Computed values

When a two-dimensional (2D) nanosheet of SnGeSb₄Te₈ [Cm, no. 8] (1 layer thick) is calculated with PET-OMat-S+D3(BJ) (machine-learned potential), the cleavage energy is 0.48 J/m2.

We ran r²SCAN+rVV10 on PrRuRh₂B₂ [P6₂22, no. 180] and found that its spin polarisation of the current, negative for the minority spin is 0.0 %, its root-mean-square Fermi velocity is 4.65 10⁵ m/s, its lowest plasma frequency of any direction is 2.86 eV, its resistivity times mean free path is 17.5 10⁻¹⁶ Ω m², its resistivity times mean free path, along the best axis is 9.6 10⁻¹⁶ Ω m² and its resistivity times mean free path, along the worst axis is 29.5 10⁻¹⁶ Ω m².

Measurements on TiO2 (anatase, I41/amd) find a smallest direct gap of 3.98 eV (experiment quoted from earlier work). We ran GFN1-xTB (tight binding) on TiO2(B) [C2/m] and found that its theoretical smallest direct gap is 2.125 eV.

In the lab, NpNiSi2 (phase not stated) shows a saturation moment per atom of 0.268 μB (5 K, magnetization). We ran DFT-r2SCAN on NpNiSi₂ [Cmcm, no. 63] and found that its largest atomic moment is 3.58 μB, its magnetisation is 0.00 T, its size of the spin polarisation at Fermi level is 0.0 % and its lead of parallel spins over the best other order is -9 meV per magnetic atom.

When Fr6PtS2 [P-3m1] is calculated with r²SCAN+rVV10, the magnetic moment is 0.00 μB/atom.

When Mo (Im-3m) at ambient pressure is measured, the volume is 15.58 Å³/atom (diffraction). When Mo [Im-3m] (at 7.5 GPa) is calculated with vdW-DF-C09, the volume is 15.1 Å³/atom.

When AcSCl [Pnma] is calculated with DD-r²SCANH with spin-orbit coupling, the excess of the least direct gap over the band gap by DD-r2SCANH is 0.17 eV.

We ran DFT-r2SCAN on NbMoCN [P3m1] and found that its resistivity at 300 K is 22.0 μΩ cm.